Calculations on NiCrF6 [R-3] with r2SCAN meta-GGA (remark: not the ground state) yield an atomic volume of 11 Å³ per atom.
Calculations on Sr$_2$TaN$_3$ [C2/c] with r2SCAN meta-GGA yield an atomic volume of 18 Å³ per atom. Experimentally, it has a volume of 17.68 Å³/atom (diffraction).
Calculations on AlSn$_2$Se$_5$F [Cmmm] with r²SCAN+rVV10 yield an atomic volume of 27 Å³ per atom.
With r²SCAN+rVV10, we obtain for manganese ditelluride [Fd-3m] an atomic volume of 27 Å³ per atom. As measured, MnTe2 (Pa-3) has a volume of 27.89 Å³/atom (diffraction).
Calculations on Pa$_2$IBr$_8$ [C2/m] with r²SCAN+rVV10 yield an atomic volume of 41 Å³ per atom.
Calculations on tantalum phosphide [P-62m] with AM05 yield an atomic volume of 17 Å³ per atom.
Calculations on RbKAuAs [Ama2] (at 1.5 gigapascals) with r2SCAN meta-GGA yield an atomic volume of 29 Å³ per atom.
With r²SCANh, we obtain for Pb$_{16}$PdZr$_4$Ti$_{11}$O$_{48}$ [I4mm] an atomic volume of 13 Å³ per atom.
With MACE-MPA-0 (machine-learned potential), we obtain for Co$_7$In [Fm-3m] (at 7.5 gigapascals) an atomic volume of 12 Å³ per atom.
With PET-OMAD-S (machine-learned potential), we obtain for CsNaS [R-3m] an atomic volume of 33 Å³ per atom. In experiments on CsNaS (P4/nmm), the volume is 30.43 Å³/atom (diffraction).
With r²SCAN+rVV10, we obtain for Ru$_3$Bi$_5$ [P-3] an atomic volume of 27 Å³ per atom.
Calculations on anhydrous phase B (Mg$_{14}$Si$_5$O$_{24}$) (biaxial ε$_∥$ = -1%, (001) plane) with HSE06 hybrid DFT yield an atomic volume of 10 Å³ per atom. When unstrained Mg14Si5O24 (Pbam) is measured, the volume is 9.72 Å³/atom (diffraction).
Calculations on RbTlFeCl$_4$ [P-1] with r²SCAN+U+rVV10 yield an atomic volume of 29 Å³ per atom.
With optB88-vdW, we obtain for TiPdGe [F-43m] an atomic volume of 18 Å³ per atom. In the lab, TiPdGe (P-62m) shows a volume of 15.52 Å³/atom (293 K, diffraction).
Calculations on GaAl$_3$BAs$_5$ [R3m] with GFN1-xTB (tight binding) yield an atomic volume of 20 Å³ per atom.
With r2SCAN meta-GGA, we obtain for Ti3Pt2Au [P4/mmm] an atomic volume of 16 Å³ per atom.